## ordered Zr₀.₅Ti₀.₅Fe₂ (#164)
r²SCAN results
formation energy per atom: -0.20 eV atom⁻¹

## Bi2CuNbO6 (P21/c)
r²SCAN results
E_above_hull: 98 meV/atom
cohesive energy: 4.88 eV atom⁻¹
density ρ: 7.99 g/cm3
spin-orbit-corrected formation energy per atom: -1.598 eV atom⁻¹

## Ca₇TaSi₂N₉ (#11)
r²SCAN results
elastic stiffness C11: 193 GPa
elastic stiffness C12: 55.0 GPa
elastic stiffness C13: 84.2 GPa
elastic stiffness C22: 218 GPa
elastic stiffness C23: 48.3 GPa
elastic stiffness C33: 208 GPa

## Sc0.75Y0.25AlO3 (Pnma), random alloy
r²SCAN results
formation energy per atom: -3.57 eV atom⁻¹

## Ru5Rh3 (Pmm2)
r²SCAN results
mean Bader atomic volume of ruthenium: 13.4 Å3
mean Bader atomic volume of rhodium: 13.8 Å3

## Ag₂CdGeS₄ (#121), +2% uniaxial strain along [100]
HSE results
calculated bandgap energy: 1.61 eV
measured: unstrained Ag2CdGeS4 (Pna21): band gap = 2.32 eV (UV/vis/NIR diffuse reflectance)

## CuC₂N₃ (#63), neutral V_C, C-rich
r2SCAN+rVV10 results
ΔM_tot: 0.0 Bohr magnetons

## Ag₄Pb₂Se₃S₃ (#8), 1 + 1 superlattice
GGA-PBEsol results
electronic DOS in a window of about ±0.4 eV centered on the Fermi energy: 0.450 states/eV per atom

## KHf2S4 (P2/m)
r2SCAN+rVV10 results
worst-axis ρ_0λ: 601 ×10⁻¹⁶ Ω m²

## L10 TiIr
AM05 results
formation energy per atom: -0.83 eV atom⁻¹

## CaAg₄Zn₈ (#139)
r²SCAN results
elastic stiffness C11: 143 GPa
elastic stiffness C12: 51.4 GPa
elastic stiffness C13: 58.9 GPa
elastic stiffness C33: 124 GPa
elastic stiffness C44: 19.3 GPa
elastic stiffness C66: 11.9 GPa

## Ge–Te–Se glass (27 at.% Ge, 28.5 at.% Te and 44.5 at.% Se)
r2SCAN+D3 results
remark: a learned potential made the glass
energy of formation (E_form): -0.087 eV atom⁻¹